DFT results

SnSbSe₃ (space group P2₁/m) by r2SCAN+rVV10 (remark: metallic, and in good metals electrons carry most of the heat) -> bulk modulus divided by modulus of rigidity 3.15, compressional wave velocity 2.99 km s⁻¹, shear wave velocity 1.41 km s⁻¹, mean sound speed 1.59 km s⁻¹, Debye characteristic temperature 158 K, minimum phonon thermal conductivity 0.36 W/(m K)
CuZnV2O7 (space group C2) by DFT (r2SCAN) -> bulk modulus divided by modulus of rigidity 2.09, compressional wave velocity 5.28 km s⁻¹, shear wave velocity 2.86 km s⁻¹, mean sound speed 3.19 km s⁻¹, Debye characteristic temperature 402 K, minimum phonon thermal conductivity 1.1 W/(m K)
Sr₂LaMg₉ (space group R3̄m) by DFT (r2SCAN) (remark: metallic, and in good metals electrons carry most of the heat) -> bulk modulus divided by modulus of rigidity 1.82, compressional wave velocity 4.69 km s⁻¹, shear wave velocity 2.64 km s⁻¹, mean sound speed 2.94 km s⁻¹, Debye characteristic temperature 285 K, minimum phonon thermal conductivity 0.59 W/(m K)
LaPd₂GeSi (space group I4mm) by DFT (r2SCAN) (remark: metallic, and in good metals electrons carry most of the heat) -> bulk modulus divided by modulus of rigidity 2.35, compressional wave velocity 4.87 km s⁻¹, shear wave velocity 2.54 km s⁻¹, mean sound speed 2.84 km s⁻¹, Debye characteristic temperature 317 K, minimum phonon thermal conductivity 0.78 W/(m K)
Th2S3-type Ti2O3 (space group Pnma) by r2SCAN+U -> bulk modulus divided by modulus of rigidity 1.52, compressional wave velocity 8.72 km s⁻¹, shear wave velocity 5.16 km s⁻¹, mean sound speed 5.71 km s⁻¹, Debye characteristic temperature 811 K, minimum phonon thermal conductivity 2.4 W/(m K); vs lab value: Ti2O3 (R-3c): Debye temperature 674 K (calorimetric, specific heat); Ti2O3 (α-Al2O3 type, R-3c): longitudinal speed of sound 8.535 km/s (296 K, Hill average of single-crystal constants, ultrasonic pulse), transverse speed of sound 4.529 km/s (300 K, Hill average of single-crystal constants, ultrasonic pulse)
Ti₅BSb₃ (space group P6₃/mcm) by DFT (r2SCAN) (remark: metallic, and in good metals electrons carry most of the heat) -> bulk modulus divided by modulus of rigidity 1.49, compressional wave velocity 5.94 km s⁻¹, shear wave velocity 3.53 km s⁻¹, mean sound speed 3.91 km s⁻¹, Debye characteristic temperature 455 K, minimum phonon thermal conductivity 1.1 W/(m K)
MgWRh2 (space group P4/mmm) by DFT (r2SCAN) (remark: metallic, and in good metals electrons carry most of the heat) -> bulk modulus divided by modulus of rigidity 1.79, compressional wave velocity 5.19 km s⁻¹, shear wave velocity 2.94 km s⁻¹, mean sound speed 3.27 km s⁻¹, Debye characteristic temperature 397 K, minimum phonon thermal conductivity 1.0 W/(m K)
potassium hexafluoronickelate (K₂NiF₆) (space group Fm3̄m) by r2SCAN+U -> bulk modulus divided by modulus of rigidity 1.94, compressional wave velocity 3.65 km s⁻¹, shear wave velocity 2.02 km s⁻¹, mean sound speed 2.25 km s⁻¹, Debye characteristic temperature 275 K, minimum phonon thermal conductivity 0.72 W/(m K)